Computed values

r2SCAN+rVV10 shifted to the HSE06 gap run on Rb3UNp3S8 (R-3m, no. 166) finished: calculated onset above band gap = 0.00 eV, onset of direct absorption at 10 per μm = 1.75 eV, direct absorption at 589 nm = 15 per μm, efficiency of an ideal solar cell 0.5 μm thick by direct absorption = 32.9 %
r2SCAN + spin-orbit coupling run on silver metasilicate (P2_12_12_1, no. 19), conduction electrons (remark: The undoped crystal's own electrons and holes change the coefficient by 10 μV/K or more up to 10¹⁸ per cm³ at 900 K, and the second set's often at heavier doping and lower temperature too. Those values hang on the gap, and on giving electrons and holes the same relaxation time. r2SCAN usually makes a gap too narrow. HSE06 gives these bands a gap of 2.00 eV) finished: Seebeck coefficient at 600 K (doping 1e+18 per cm³) = -496 μV/K, Seebeck coefficient at 600 K (doping 1e+19 per cm³) = -300 μV/K, Seebeck coefficient at 600 K (doping 1e+20 per cm³) = -126 μV/K
DFT-r2SCAN run on LaMn12C6 (R-3m, no. 166) finished: net moment = 0.26 μB per atom
DFT-r2SCAN run on Ca3Co(CN)3 (P6_3/m, no. 176) finished: quadrupole coupling size (N) = 1.68 MHz, highest NQR line (N) = 1.66 MHz
r2SCAN+rVV10 run on C20H18N4 (P-1, no. 2) finished: mean electron mass = 3.80 electron masses
DFT-r2SCAN run on CaZn2Al5 (Immm, no. 71) finished: bulk modulus = 71 GPa
rMS-RPBEl run on strontium monoaluminate (Pnma, no. 62) finished: calculated smallest direct gap = 4.968 eV [measured: SrAl2O4 (P21): optical gap 6.5 eV (onset of fundamental absorption in VUV spectra)]
AM05 run on NbMoAgAl5 (Pmm2, no. 25) (remark: doubtful: it includes the strain energy of another functional's geometry) finished: energy of formation = -0.27 eV per atom
DD-RSH-CAM run on Y3Au3Sb4 (I-43d), interstitial Au finished: transition level above valence band (+1/0) = 0.77 eV, transition level below conduction band (+1/0) = 0.00 eV
r2SCAN+U+rVV10 run on Co2SbBr8 (C2/m, no. 12) finished: mean electron mass = 5.50 electron masses
DFT-HSE06 run on Ga3AlAs3N (Pmm2, no. 25) finished: volume = 19.2 Å³ per atom
DFT-r2SCAN run on RuPd3Pt4 (I4/mmm) finished: mean Bader charge (Ru) = 0.57 e, mean Bader charge (Pd) = 0.09 e, mean Bader charge (Pt) = -0.21 e
DFT-r2SCAN run on CuAg6 (C2/m, no. 12) finished: unscreened plasma energy of free electrons = 8.73 eV, least unscreened plasma energy over polarisations = 8.66 eV, plasmonic quality −ε1/ε2 at 633 nm = 11, sunlight absorbed by an opaque piece = 11 %, daylight through a 10 nm film = 59 %, width of hyperbolic range = 0.00 eV
r2SCAN+U run on Sr3CoRhO6 (C2/c) (remark: without LO-TO splitting) finished: top optical phonon = 625 cm⁻¹
r2SCAN+U run on Sr6AlMo3O14 (C2, no. 5) finished: mean Bader basin volume (Sr) = 16.2 Å³, mean Bader basin volume (Al) = 3.2 Å³, mean Bader basin volume (Mo) = 9.7 Å³, mean Bader basin volume (O) = 13.4 Å³
BEEF-vdW run on Rb2MoF4Br2 (I4/mmm, no. 139) (remark: doubtful) finished: hole mass (harmonic mean over directions) = 3.100 m_e